We ran DFT-r2SCAN on La2Ti3O9 (P6_3/m) and found that its energy above hull is 139 meV/atom, its cohesive energy is 6.83 eV/atom and its density is 4.25 g/cm³. When a (001)-oriented surface of Cs2Po5 (C2/m) (film 15.9 angstroms in thickness) is calculated with DFT-PBEsol (remark: doubtful: the gap is so narrow that the bands may be crossed or inverted), the calculated band gap is 0.05 eV. When copper cadmium germanium selenide (Cu2CdGeSe4) (Pmn2_1) is calculated with DFT-r2SCAN, the bulk over shear modulus is 2.56, the longitudinal sound speed is 4.13 km/s, the transverse sound speed is 2.09 km/s, the mean sound speed is 2.35 km/s, the Debye temperature is 245 K and the minimum lattice thermal conductivity is 0.57 W/(m K). When CaZr2TeO8 (Cmmm) is calculated with HSEsol, the lowest optical phonon at the zone centre (negative if imaginary) is 106.3 cm⁻¹. We ran SevenNet-l3i5 (machine-learned potential) on YGeBi (Cmcm) and found that its volume is 26.3 Å³/atom. We ran r2SCAN+rVV10 on Ca2PaScBi4 (P2/m) and found that its volume is 31.4 Å³/atom. We ran r2SCAN with HSE06 band edges on fluorine on the sulfur site in copper germanium sulfide (Cu2GeS3) (Imm2) (Wyckoff position 2b at (0, 0.5, 0.26), most favourable chemical potential limit for the defect) and found that its formation energy with Fermi level at valence band top (charge -1) is 1.62 eV. We ran DFT-r2SCAN on a neutral manganese monovacancy in Mg5MnRh6 (Cmmm) (Mn-rich) (remark: ends as Rh on Mn's site beside a vacancy of Rh) and found that its unrelaxed formation energy is 3.76 eV and its change of net moment is 2.5 μB. We ran DFT-HSE06 on silver difluoride (AgF2) (Pbcn) and found that its sizes of the largest moments within atomic spheres (Ag) is 0.59 μB. Experiment gives AgF2 (Pbca) an ordered moment of 0.7 μB (powder, for Ag, neutron diffraction). We ran r2SCAN+rVV10 on Hg2CdS3 (Cc) and found that its elastic constant (C44) is 12.1 GPa, its elastic constant (C55) is 12.1 GPa, its elastic constant (C66) is 17.0 GPa, its elastic constant (C15) is 6.7 GPa, its elastic constant (C25) is -6.9 GPa and its elastic constant (C35) is -0.2 GPa. When HfTa4Ru5 (P4/mmm) is calculated with DFT-r2SCAN, the states at Fermi level with spin-orbit coupling is 0.69 per eV per atom and the cohesive energy with spin-orbit coupling is 7.11 eV/atom. When Cu2SiTe3 (Fdd2) is calculated with r2SCAN+rVV10, the mean Bader charge (Cu) is 0.20 e, the mean Bader charge (Si) is 0.72 e and the mean Bader charge (Te) is -0.37 e.